Computed values

cubic diamond (carbon) / DFT-r2SCAN / net magnetization: 0.0 μB/atom
rhabdophane-type yttrium orthophosphate / DFT-HSE06 / calculated minimum direct energy gap: 7.26 eV [experiment: YPO4 (I41/amd): optical gap = 8.55 eV (powder, 7 K, exciton peak in VUV luminescence excitation spectrum)]